First-principles data

At the DFT-PBEsol level, HgZnSe2 (Cm) (4 GPa) (remark: doubtful: the gap is so narrow that the bands may be crossed or inverted) shows a theoretical smallest direct gap of 0.048 eV.
According to HSEsol, KTlHfF6 (P312) has a theoretical smallest direct gap of 6.244 eV.
At the DFT-PBEsol level, Be3Mg5S6Se2 (P3m1) shows a theoretical smallest direct gap of 2.433 eV.
At the N12-SX level, Sr5N2Se2 (C2/m) shows a theoretical smallest direct gap of 1.665 eV.
At the DFT-PBEsol level, Al3PAs2 (I-4m2) (+2% (001) biaxial strain) shows a theoretical smallest direct gap of 1.620 eV.
At the DFT-HSE06 level, LaGaB2O6 (R-3) shows a theoretical smallest direct gap of 7.115 eV.
At the DFT-HSE06 level, BeCd4S5 (R3m) shows a theoretical smallest direct gap of 2.360 eV.
According to PBE0, Ba4CaTe5 (I4/mmm) (+2.4% biaxial strain in the (110) plane, other dimensions held) has a theoretical smallest direct gap of 3.012 eV, an energy relative to the unstrained cell of 11.44 meV/atom and a mean in-plane stress, positive in tension of 1.707 GPa.
At the DFT-HSE06 level, AgBiSBr2 (Cmcm) (fixed AgBiSCl2 cell) shows a theoretical smallest direct gap of 1.453 eV.
At the DD-r²SCANH level, C6H6BIO2 (P-1) shows a theoretical smallest direct gap of 5.990 eV.
According to HSE06+D3, Pb2CdI6 (P-31m) (6 GPa) has a theoretical smallest direct gap of 2.837 eV.
According to DD-PBE0, LiAsF6 (Fm-3m) (fixed LiPF6 cell) has a theoretical smallest direct gap of 13.06 eV.
According to HSE06+D3(BJ), SeS2 (C2) (+1.5% uniaxial strain along [010], other dimensions held) has a theoretical smallest direct gap of 2.828 eV.
In the lab, N2 (Pa-3) shows an optical gap of 8.5 eV (film, 6 K, VUV absorption). At the r²SCAN+D3(BJ) level, N (C2/c) (+1% uniaxial deformation along [001]) shows a theoretical smallest direct gap of 8.200 eV.
At the RS-DDH level, C2H6Br5SeTa (Cmc2_1) (1 GPa) shows a theoretical smallest direct gap of 3.556 eV.
At the DFT-HSE06 level, Li2LuO6I (R-3) (8 GPa) shows a theoretical smallest direct gap of 5.473 eV.
According to DFT-HSE06, In2GaAlP4 (P3m1) has a theoretical smallest direct gap of 1.621 eV.
At the rVV10 level, SrBiO3 (R-3) shows a theoretical smallest direct gap of 1.451 eV.
According to MN12-SX, α-GeTe (R3m) has a theoretical smallest direct gap of 1.716 eV.
According to DFT-HSE06, CdTl2Cl2 (I4/mmm) has a theoretical smallest direct gap of 2.465 eV.
According to DFT-HSE06, B5N3As2 (Cm) (+2% (001) biaxial strain) has a theoretical smallest direct gap of 1.281 eV.
At the r²SCAN+rVV10 level, Mo4SeTe7 (P3m1) shows a theoretical smallest direct gap of 0.622 eV.
According to TPSSh, SbBr3 (P-1) (4 GPa) has a theoretical smallest direct gap of 2.562 eV.
At the GW (G0W0@HSE06) level, tetragonal KN3 (-1% uniaxial deformation along [100]) shows a theoretical smallest direct gap of 7.757 eV.
At the DFT-PBEsol level, Zn6SSeTe4 (Cm) shows a theoretical smallest direct gap of 1.090 eV.
At the B3PW91 level, ZnBH5 (C2/c) shows a theoretical smallest direct gap of 4.153 eV.
At the DFT-HSE06 level, B7NP3As3 (R3m) shows a theoretical smallest direct gap of 0.753 eV.
According to DFT-HSE06, SrLaAsS (R3m) (under +5.4% shear between [11-20] and [0001]) has a theoretical smallest direct gap of 1.622 eV.
At the r²SCANh level, MgZnAg4Si2S8 (Amm2) shows a theoretical smallest direct gap of 2.379 eV.
According to B3PW91, Zr2Pt2GeSn (R3m) has a theoretical smallest direct gap of 2.341 eV.
At the DFT-HSE06 level, SnGe3O4 (P1) ((001) biaxial strain, ε∥ = +2.25%, ε⊥ = 0) shows a theoretical smallest direct gap of 2.423 eV.
At the evGW@r²SCAN level, Zr3TiO8 (P-43m) (at 2.5 GPa) shows a theoretical smallest direct gap of 6.202 eV.